r²SCAN run on SrCu5Al7 (Imm2) (remark: metallic, and in good metals electrons carry most of the heat) finished: bulk modulus divided by modulus of rigidity = 1.37, longitudinal sound velocity v_L = 6.38 km/s, shear sound velocity = 3.88 km/s, Debye sound velocity v_D = 4.29 km/s, Debye temperature = 516 K, glass limit of κ_lat = 1.3 W m-1 K-1
PET-OMAD-S (machine-learned potential) run on Ba2Au3Si (Pmm2) finished: volume = 27 Å3/atom
r²SCAN run on Y4Rh9Ga5 (R-3m) finished: interband imaginary permittivity ε″ at 0.5 eV = 78, interband imaginary permittivity ε″ at 0.75 eV = 56, interband imaginary permittivity ε″ at 1 eV = 44, interband imaginary permittivity ε″ at 1.25 eV = 36, interband imaginary permittivity ε″ at 1.5 eV = 30, interband imaginary permittivity ε″ at 2 eV = 22
r²SCAN run on SnSi4O9 (C2) (remark: doubtful) finished: conduction-band effective mass = 1.44 m_0
r²SCAN run on NiAgIn (Cmcm) finished: formation energy from the elements = 0.0 eV atom⁻¹
HSE06 run on AgSnSb2 (Cmmm) finished: calculated E_g = 0.0 eV
r2SCAN+rVV10 shifted to the HSE06 gap run on K2CaUS4 (P2/m) finished: calculated optical absorption onset relative to E_g = 0.41 eV, direct absorption edge (α = 10 μm⁻¹) = 3.25 eV, α at 589 nm (direct transitions only) = 0.00 per μm, ideal PCE at 0.5 μm absorber thickness (direct transitions only) = 5.6 %
r²SCAN run on Fe2Pd9Ag (P4/mmm) finished: incompressibility = 174 GPa
r²SCAN run on Ca2Ni4PtAs3 (P-4m2) finished: density of states at the Fermi energy including spin-orbit interaction = 0.71 per eV per atom
r²SCAN run on Ti3Ga2Al (C2/c) finished: volume-specific absorption cross-section σ_abs/V of a small sphere in H₂O (400–700 nm) = 14 μm²/μm³, volume-specific absorption cross-section σ_abs/V of a small sphere in H₂O (700–1350 nm) = 4.2 μm²/μm³
LDA run on CdZn3Se3Te (Cm), uniaxially strained by +1.5% along [001] finished: volume = 25 Å3/atom
PBEsol run on Ag6CdAl (P4/mmm) finished: lowest optical phonon frequency at Γ (imaginary shown as negative) = 77.14 cm-1
HSE06 + SOC run on Sr2ZnZrS5 (Cmc21) finished: intrinsic a-axis thermopower at 900 K = -698 μV/K, undoped thermopower at 900 K with ∇T along b = 967 μV/K
r2SCAN with HSE06 band edges run on YPS4 (I41/acd), O incorporated on the S sublattice, 32g position, fractional coordinates 0.07, 0.0, 0.84, growth environment where the defect forms most readily (remark: further charges may be stable) finished: formation energy at the VBM for charge state 0 = 0.61 eV
r2SCAN with HSE06 band edges run on chernovite-(Y) (YAsO4), native O interstitial finished: (2+/+) level relative to the valence band maximum = 0.29 eV, (2+/+) level's depth below the conduction band minimum = 5.82 eV, (+/0) level relative to the valence band maximum = 1.34 eV, (+/0) level's depth below the conduction band minimum = 4.77 eV, (0/−) level relative to the valence band maximum = 3.14 eV, (0/−) level's depth below the conduction band minimum = 2.97 eV
r²SCAN run on Ba2DyReO6 (Fm-3m) finished: reflectance at a wavelength of 450 nm = 14 %, reflectance at a wavelength of 550 nm = 10 %, reflectance at a wavelength of 633 nm = 6 %, reflectance at a wavelength of 650 nm = 5 %
r²SCAN run on HoCo3B2 (P6/mmm) finished: average atomic basin volume of holmium from Bader analysis = 13.6 Å³, average atomic basin volume of cobalt from Bader analysis = 11.1 Å³, average atomic basin volume of boron from Bader analysis = 8.4 Å³
HSE06 + SOC run on La2TeS2 (P-3m1), free holes finished: thermoelectric power at 300 K and a carrier density of 1e+18 cm⁻³ = 454 μV/K, thermoelectric power at 300 K and a carrier density of 1e+19 cm⁻³ = 268 μV/K, thermoelectric power at 300 K and a carrier density of 1e+20 cm⁻³ = 137 μV/K, thermoelectric power at 300 K and a carrier density of 1e+21 cm⁻³ = 62 μV/K
r2SCAN+rVV10 run on Pt(111) coating on K-terminated KMgF3(001) finished: equilibrium interface separation d_eq = 3.09 angstrom
r2SCAN with HSE06 band edges run on K4SnO4 (P-1), native O interstitial, Δμ at the growth limit of lowest defect ΔH_f finished: formation energy at the VBM for charge state +1 = 0.83 eV, formation energy at the VBM for charge state 0 = 1.48 eV, formation energy at the VBM for charge state -1 = 3.77 eV, formation energy at the VBM for charge state -2 = 7.16 eV
r2SCAN+rVV10 and r2SCAN run on SrLaAgTeSe2 (Cmcm) finished: frequency of the strongest IR mode = 127 cm-1, integrated molar absorption coefficient of the strongest IR band = 446 km/mol, total integrated IR intensity = 1168 km/mol, highest LO frequency of the IR-active modes = 192 cm-1
r²SCAN run on Zr2Ir3Cd2 (R-3m), uniaxially strained by -1.2% along [1-100] finished: electronic DOS in a window of about ±0.2 eV centered on the Fermi energy = 0.472 states/eV per atom, energy relative to the unstrained structure = 1.416 meV per atom, uniaxial tensile stress (negative in compression) = -2.002 GPa
r²SCAN run on Sr2Mg2SeS3 (Pmm2) finished: static dielectric constant ε_0 = 14
r²SCAN run on Sr2Au5Zn5 (Pmmm) finished: average Sr Bader charge = 1.42 e, average Au Bader charge = -0.78 e, average Zn Bader charge = 0.21 e
r2SCAN with HSE06 band edges run on ScGa3 on GaN(0001) (remark: this method failed its lab check) finished: electron injection barrier = 0.91 eV, hole injection barrier = 2.24 eV
r2SCAN + SOC run on 2H-AgGaO2 (P63/mmc), electrons in the conduction band (remark: The undoped crystal's own electrons and holes change the coefficient by 10 μV/K or more up to 10¹⁸ per cm³ at 900 K, and the second set's often at heavier doping and lower temperature too. Those values hang on the gap, and on giving electrons and holes the same relaxation time. r2SCAN usually makes a gap too narrow. HSE06 gives these bands a gap of 2.05 eV) finished: (S²σ/τ)_max at T = 300 K = 2.6 ×10¹⁰ W/(m K² s), (S²σ/τ)_max at T = 600 K = 7.4 ×10¹⁰ W/(m K² s), (S²σ/τ)_max at T = 900 K = 13 ×10¹⁰ W/(m K² s)
r²SCAN run on W5Ge3 (I4/mcm) finished: plasma frequency ω_p = 3.28 eV, √⟨v_F²⟩ = 3.50 ×10⁵ m/s, ρλ = 17.2 ×10⁻¹⁶ Ω m², lowest free-carrier plasma energy = 3.19 eV, highest plasma frequency ω_p in any direction = 3.32 eV, product of resistivity and electron mean free path along the most favourable axis = 16.9 ×10⁻¹⁶ Ω m²
r2SCAN+rVV10 with HSE06 band edges run on BaCu2S2(001)/tetragonal BaTiO3(210) heterojunction finished: valence band discontinuity ΔE_v (positive if higher in the film) = 2.43 eV, conduction band discontinuity ΔE_c (positive if higher in the film) = 1.18 eV
M06-2X run on Hg3SSe2 (P3m1) finished: calculated direct band gap = 2.398 eV
PBEsol run on Cd3Zn3SSe5 (Cm) finished: directionally averaged hole effective mass (harmonic mean) = 0.233 m_0
r²SCAN run on Y2FeNi3P4 (P-4m2) finished: modulus of elasticity in shear = 68.2 GPa, Young's modulus of elasticity = 176 GPa, Poisson's ratio = 0.29, mass density = 6.20 g/cc, bulk modulus (K) = 141 GPa, Ranganathan–Ostoja-Starzewski anisotropy index = 0.19
LAK run on SnSe (P21/m) finished: calculated E_g = 0.6 eV; vs observed: SnSe (orthorhombic layered (GeS type), Pnma): band gap = 0.8 eV (single crystal, 300 K, optical reflectance)